r2SCAN meta-GGA predicts that trigonal GaGeKO₄ (P31c) has an atomic volume of 16 Å3/atom. DFT (PBEsol) gives orthorhombic InNi₄ (Immm) (spins ferromagnetic) an atomic volume of 12 Å3/atom. DFT (PBEsol) predicts that O₄SiZn₂-II (at 2.5 GPa) has an atomic volume of 11 Å3/atom. As measured, O4SiZn2 (R-3) at ambient pressure has a volume of 12.52 Å³/atom (diffraction). r2SCAN meta-GGA gives orthorhombic NiY (Cmcm) an atomic volume of 20 Å3/atom. Experiment gives NiY (Pnma) a volume of 20.34 Å³/atom (diffraction). optB88-vdW gives monoclinic H₂S₃SeY₂ (Pm) (-0.75% uniaxial strain along [010]) an atomic volume of 22 Å3/atom. r2SCAN meta-GGA gives tetragonal AsMo₃NbW₁₀ (P4/nmm) an atomic volume of 16 Å3/atom. r2SCAN meta-GGA predicts that orthorhombic InIrPdZn (Pmmm) has an atomic volume of 15 Å3/atom. DFT-LDA gives Hf3STe3Se2 (P1) an atomic volume of 26 Å3/atom. r2SCAN meta-GGA gives tetragonal N₃TaZr₂ (I4/mmm) an atomic volume of 12 Å3/atom. r2SCAN+D3(BJ)-ATM predicts that trigonal CNSi₂Zr₄ (P3̄m1) has an atomic volume of 16 Å3/atom. r2SCAN+SOC predicts that rhombohedral ordered In₀.₆Al₀.₄As₀.₂Sb₀.₈ (R3m) has an atomic volume of 31 Å3/atom. r2SCAN meta-GGA gives Mn3Al2 (R3) an atomic volume of 15 Å3/atom. r2SCAN+U predicts that VSi(BO3)2 (R-3) has an atomic volume of 8 Å3/atom. r2SCAN meta-GGA predicts that monoclinic BrH₂LaS₂ (P2₁/m) has an atomic volume of 21 Å3/atom. EAM (force field) predicts that tetragonal FeNi₅ (P4/mmm) has an atomic volume of 11 Å3/atom. r2SCAN meta-GGA predicts that hexagonal CHf₅Mg₃ (P6₃/mcm) (no spin) has an atomic volume of 20 Å3/atom. SevenNet-l3i5 (machine-learned potential) gives orthorhombic Ag₃F₆Rb (Cmmm) an atomic volume of 18 Å3/atom. r2SCAN meta-GGA gives monoclinic Mg₂O₃Ta (C2/m) an atomic volume of 10 Å3/atom. CHGNet 0.3.0 (machine-learned potential) predicts that ilmenite-type CaO₃Sn (-1.5% biaxial strain in the (0001) plane) has an atomic volume of 14 Å3/atom. As measured, unstrained CaO3Sn (R-3) has a volume of 13.29 Å³/atom (diffraction). r2SCAN meta-GGA gives orthorhombic GdLa₂O₃ (Immm) an atomic volume of 16 Å3/atom. AM05 gives orthorhombic ordered In₀.₂₅Ga₀.₇₅As₀.₅P₀.₅ (Amm2) an atomic volume of 23 Å3/atom. r2SCAN meta-GGA predicts that orthorhombic Sr₂Zn₃ (Immm) has an atomic volume of 26 Å3/atom. PET-OMAD-S (machine-learned potential) predicts that hexagonal Hf₅Zn (P6̄2m) has an atomic volume of 20 Å3/atom. TM predicts that VIrGa (I4mm) has an atomic volume of 14 Å3/atom. HSE06 hybrid DFT predicts that orthorhombic InN₃ScY (Imm2) has an atomic volume of 13 Å3/atom. SevenNet-0 (machine-learned potential) predicts that Pb4GeSn3 (Cmm2) has an atomic volume of 39 Å3/atom. mBEEF gives rhombohedral Al₂Ir₃Zr₂ (R3̄m) an atomic volume of 17 Å3/atom. HSE06 hybrid DFT predicts that beta-NTa₂ (+1.5% biaxial strain in the (0001) plane) has an atomic volume of 13 Å3/atom. r2SCAN meta-GGA gives monoclinic Ca₂Ce₃N₆Np (C2/m) an atomic volume of 16 Å3/atom. DFT (PBEsol) gives orthorhombic AlAsBSb (Pmm2) (-1% biaxial strain in the (001) plane) an atomic volume of 20 Å3/atom. r2SCAN meta-GGA gives tetragonal Ge₂Ni₂Np (P4/mmm) (+1.5% uniaxial strain along [001]) an atomic volume of 16 Å3/atom. r2SCAN+rVV10 gives monoclinic Bi₂Se₇Sn₄ (C2/m) an atomic volume of 28 Å3/atom.